| crystal | space group | case | theory | remark | result | experiment |
|---|---|---|---|---|---|---|
| zirconium vanadium arsenide (Zr2VAs2) | I4/mmm | - | r2SCAN+rVV10 | - | formation energy -1.1 eV/atom | - |
| La3NS3 | Pnma | - | r²SCAN | - | static dielectric constant 20 | - |
| V (vanadium metal) | Im-3m | +1% biaxial strain parallel to (001) | PET-MAD-S 1.6 (machine-learned potential) | - | volume 14 Å³/atom | unstrained V (Im-3m): volume 13.85 Å³/atom (300 K, diffraction) |
| cesium gold indium bromide (Cs2AuInBr6) | Fm-3m | - | r²SCAN | - | density 5.20 g/cm³; energy above competing phases 84 meV/atom; cohesive energy 2.76 eV/atom; states at Fermi level 0.14 per eV per atom | - |
| strontium calcium magnesium nitride (SrCa2Mg6N6) | P-31m | - | r2SCAN with independent particles and HSE06's gap, at 589 nm | - | birefringence at 589 nm, if that lies below the direct gap 0.096; refractive index at 589 nm, if that lies below the direct gap 2.33 | - |
| VPd2 intermetallic | Immm | - | r²SCAN | - | computed band gap 0.0 eV | - |
| Mg3Sb2 (trimagnesium diantimonide) | P-3m1 | at a pressure of 2 GPa | LDA | - | volume 24 Å³/atom | Mg3Sb2 (P-3m1) at ambient pressure: volume 26.18 Å³/atom (diffraction) |
| titanium vanadium oxide (TiVO4) | I-4m2 | (100) facet, film thickness 3.8 Å | r²SCAN | - | magnetic moment 0.2 μB/atom | - |
| Ti2Sn intermetallic | P63/mmc | - | PET-OMAD-S (machine-learned potential) | - | elastic constant C44 45.49 GPa; Poisson's ratio (Hill average) 0.296; longitudinal speed of sound in a polycrystal 5.251 km/s; transverse speed of sound in a polycrystal 2.825 km/s; elastic Debye temperature 360.5 K | - |
| InTe (indium(II) telluride) | - | two-dimensional structure, double layer, interlayer rotation 180°, Te at the In top site | PET-OMat-S+D3(BJ) (machine-learned potential) | - | binding energy of the two layers 0.308 J/m² | - |
| Ti2RuAl intermetallic | P3m1 | - | GGA-PBEsol | - | density of states within about 0.2 eV of the Fermi level 0.823 states/eV per atom; mean Fermi velocity 2.647 10⁵ m/s; shear modulus (Hill average) 54.99 GPa; Young's modulus (Hill average) 146.1 GPa; elastic constant C11 205.1 GPa; elastic constant C12 96.27 GPa | - |
| A15 Mo3Os | Pm-3n | - | PET-OMat-S (machine-learned potential) | - | formation energy 0.0 eV/atom | - |
| Cs2RbNiO3 | Amm2 | - | r²SCAN | - | formation energy -1.2 eV/atom | - |
| barium gadolinium uranium oxide (Ba2GdUO6) | Fm-3m | - | r²SCAN | the magnetic order is undecided | largest atomic moment 6.82 μB; magnetisation 0.55 T; lead of parallel spins over the best other order 0.0 meV per magnetic atom | - |
| TaV2C2 | P63/mmc | no spin | r²SCAN | - | bulk modulus 251 GPa | - |
| Hg2ZnTe3 | I-4m2 | - | Stillinger-Weber (force field) | - | bulk modulus 46 GPa | - |
| ordered inverse spinel manganese orthotitanate | - | - | r2SCAN+U | - | largest atomic moment 4.19 μB; magnetisation 0.00 T; lead of parallel spins over the best other order -42 meV per magnetic atom | ordered moment 4.9 μB (α, for Mn, Mn I site, neutron diffraction); Mn2TiO4 (spinel, Fd-3m): saturation moment per atom 0.0643 μB |
| BiSI | P3m1 | - | r2SCAN+rVV10 | - | formation energy -0.5 eV/atom | BiSI (Pnma): formation enthalpy -121.7 kJ/mol, or -0.4204 eV/atom (powder, 298 K, EMF of concentration cells) |
| ThCuSn | P-6m2 | - | GGA-PBEsol | - | density 9.97 g/cm³; states at Fermi level 0.68 per eV per atom | - |
| Li3YN2 | P-3m1 | - | r²SCAN | - | density-of-states mass of the electrons 1.24 mₑ; electron mass in the lightest direction 0.44 mₑ; electron mass in the heaviest direction 0.74 mₑ; electrons' distance to the next band at their edge 4.01 eV; density-of-states mass of the holes 2.20 mₑ; hole mass in the lightest direction 0.41 mₑ | - |
| α-Ti | P63/mmc | -1.6% biaxial strain in the (0001) plane | r²SCAN | - | lowest optical phonon at the zone centre (negative if imaginary) 143.3 cm⁻¹; resistivity from phonons at 300 K (in the basal plane) 43.77 μΩ cm; resistivity from phonons at 300 K (along c) 40.58 μΩ cm; electron-phonon coupling constant λ 0.500; electrons' mean free path at 300 K 3.199 nm | unstrained Ti (P63/mmc): resistivity 48 μΩ cm (single crystal, along c, 273 K), electron–phonon coupling constant 0.38 (by McMillan's formula, from Tc and Debye temperature, mu* = 0.13); unstrained Ti (hexagonal, P63/mmc): resistivity 45.4 μΩ cm (single crystal, in the basal plane, 298 K) |
| Al2As2InP | I-4m2 | - | r²SCAN | - | volume 24 Å³/atom | - |
| barium rhodium tantalum selenide (Ba2RhTaSe6) | P-3m1 | - | r2SCAN+rVV10 | - | volume 26 Å³/atom | - |
| K3CuMo2O8 | C2 | - | HSE | - | computed band gap 3.5 eV | - |